{"compound": "HfTi₄In", "space_group": "Cmmm, #65", "method": "r²SCAN", "cell volume per atom [Å³/atom]": 18.8}
{"compound": "CaScHfN₃", "space_group": "P3₁12, #151", "method": "r²SCAN", "cell volume per atom [Å³/atom]": 12.4}
{"compound": "Sn₃N₄", "space_group": "R3̄m, #166", "method": "BEEF-vdW", "cell volume per atom [Å³/atom]": 13.8}
{"compound": "YFeNiGe2", "space_group": "I-4m2", "method": "r²SCAN", "cell volume per atom [Å³/atom]": 16.3}
{"compound": "Ga₂GeN", "space_group": "P6₃/mmc, #194", "system": "under 6 GPa", "method": "r²SCAN", "cell volume per atom [Å³/atom]": 13.2}
{"compound": "PtInSe₃", "space_group": "P3̄m1, #164", "method": "rev-vdW-DF2", "cell volume per atom [Å³/atom]": 23.9}
{"compound": "Mg₃CoU₂Ru₃SbO₂₀", "space_group": "Cmm2, #35", "method": "r²SCAN", "cell volume per atom [Å³/atom]": 11.2}
{"compound": "Ti₂ZnSn", "space_group": "P4/mmm, #123", "method": "r2SCAN+SOC", "cell volume per atom [Å³/atom]": 17.2}
{"compound": "Zr₈MnGa₂", "space_group": "Immm, #71", "method": "r²SCAN", "cell volume per atom [Å³/atom]": 20.4}
{"compound": "Y3SbTe2", "space_group": "Immm", "method": "LDA", "cell volume per atom [Å³/atom]": 27.6}
{"compound": "SrRuO₄", "space_group": "I4₁/a, #88", "method": "r²SCAN", "cell volume per atom [Å³/atom]": 14.6}
{"compound": "Li₂H₆PtO₆", "space_group": "P3̄, #147", "method": "HSE06+D3", "cell volume per atom [Å³/atom]": 7.3}
{"compound": "Zr₄Si₃Sb₅", "space_group": "P4̄m2, #115", "method": "r²SCAN", "cell volume per atom [Å³/atom]": 21.3}
{"compound": "HfIn2", "space_group": "Pnma", "method": "r²SCAN", "cell volume per atom [Å³/atom]": 21.9}
{"compound": "K₂AgNbS₄", "space_group": "Fddd, #70", "expt.": "volume = 27.62 Å³/atom (diffraction)", "method": "r2SCAN+rVV10", "cell volume per atom [Å³/atom]": 26.9}
{"compound": "KOsP", "space_group": "P4/nmm, #129", "method": "r2SCAN+rVV10", "cell volume per atom [Å³/atom]": 27.3}
{"compound": "BiScIn2S6", "space_group": "P21/m", "system": "no spin", "method": "r2SCAN+rVV10", "cell volume per atom [Å³/atom]": 21.8}
{"compound": "KNa₇Ba₄Mg₄(PO₄)₈", "space_group": "P1, #1", "method": "r²SCAN", "cell volume per atom [Å³/atom]": 12.3}
{"compound": "Bi5TiNbWO15", "space_group": "C2", "method": "r²SCAN", "cell volume per atom [Å³/atom]": 13.6}
{"compound": "La4PtAg3", "space_group": "P4/mmm", "method": "r²SCAN", "cell volume per atom [Å³/atom]": 26.9}
{"compound": "Cs₂Co₃S₄", "space_group": "P6₃/mmc, #194", "expt.": "Cs2Co3S4 (Ibam): volume = 24.73 Å³/atom (diffraction)", "method": "r²SCAN", "cell volume per atom [Å³/atom]": 24.8}
{"compound": "MgZn₃Hg₂Te₆", "space_group": "C2, #5", "system": "biaxially strained by -0.8% in the (001) plane", "method": "r²SCAN", "cell volume per atom [Å³/atom]": 31.4}
{"compound": "Sc₃Pt₂In", "space_group": "P4/mmm, #123", "method": "PET-OMat-S (machine-learned potential)", "cell volume per atom [Å³/atom]": 19.7}
{"compound": "SrY₂Ni₉", "space_group": "R3̄m, #166", "method": "r²SCAN", "cell volume per atom [Å³/atom]": 14.5}